Ni6PdO8 (Fm-3m) | DFT-HSE06 | calculated least direct gap: 3.59 eV
monoclinic NbRbOBr4 (C2, No. 5) | r²SCAN+rVV10 | calculated least direct gap: 2.19 eV
monoclinic Nb5Sr2LiO10 (P2_1, No. 4) | DFT-r2SCAN | calculated least direct gap: 1.75 eV
trigonal NiGeSbO6 (P-31c, No. 163) | DFT-HSE06 | calculated least direct gap: 1.02 eV | calculated band gap with spin-orbit coupling: 0.95 eV
tetragonal ZnAs2O4 (P4_2/mbc, No. 135) | DFT-HSE06 | calculated least direct gap: 4.26 eV | calculated band gap with spin-orbit coupling: 4.18 eV
olivine-type Cd2GeO4 (Pnma, No. 62), r²SCAN-relaxed geometry | DFT-HSE06 | calculated least direct gap: 2.81 eV
monoclinic RbH2PO4 (P2_1/c, No. 14) | DFT-HSE06 | calculated least direct gap: 7.13 eV | calculated band gap with spin-orbit coupling: 7.13 eV
orthorhombic CH7NO (Pbca, No. 61) | DFT-HSE06 | calculated least direct gap: 6.90 eV | calculated band gap with spin-orbit coupling: 6.90 eV
monoclinic Na2SeO4 (P2_1/c, No. 14) | DFT-HSE06 | calculated least direct gap: 3.69 eV
Cu2TiSe3 (C2/m) | DFT-HSE06 | calculated least direct gap: 0.97 eV
monoclinic C12H12Br4O2 (C2/c, No. 15) | DFT-HSE06 | calculated least direct gap: 4.48 eV | calculated band gap with spin-orbit coupling: 4.36 eV
monoclinic LiBO2 (P2_1/c, No. 14) | DFT-r2SCAN | calculated least direct gap: 6.26 eV; vs experiment: optical gap = 7.56 eV (vacuum-UV transmission cutoff)
La3Mo2O10 (P1) | r²SCAN+U | calculated least direct gap: 1.29 eV
triclinic Sn2NpTlCl8 (P-1, No. 2) | r²SCAN+U | calculated least direct gap: 2.75 eV | calculated band gap with spin-orbit coupling: 2.37 eV
orthorhombic Mg4Si2O9H2 (Imm2, No. 44) | DFT-HSE06 | calculated least direct gap: 6.15 eV
rhombohedral MoLa6O12 (R-3, No. 148) | DFT-HSE06 | calculated least direct gap: 3.74 eV | calculated band gap with spin-orbit coupling: 3.69 eV
CsUTe2Cl (P21/m) | DFT-HSE06 | calculated least direct gap: 1.72 eV
Ag2PdBr4 (Cmce) | r²SCAN+rVV10 | calculated least direct gap: 0.88 eV
trigonal Ag2TlNaTe2 (P-3m1, No. 164) | DFT-HSE06 | calculated least direct gap: 1.07 eV | calculated band gap with spin-orbit coupling: 0.77 eV | calculated least direct gap with spin-orbit coupling: 0.77 eV
triclinic C6H4O4N2·2H2O (P-1, No. 2) | DFT-HSE06 | calculated least direct gap: 3.98 eV | calculated band gap with spin-orbit coupling: 3.91 eV
tetragonal ordered MgTe0.5S0.5 (I-42d, No. 122) | DFT-HSE06 | calculated least direct gap: 3.40 eV
KCu(SO4)2 (C2/m) | DFT-HSE06 | calculated least direct gap: 1.94 eV | calculated band gap with spin-orbit coupling: 1.77 eV
Dy2CuGe4O12 (P-1) | DFT-HSE06 (remark: 4f levels left out) | calculated least direct gap: 4.60 eV
MnHfF6 (Fm-3m) | DFT-HSE06 | calculated least direct gap: 6.22 eV | calculated band gap with spin-orbit coupling: 6.19 eV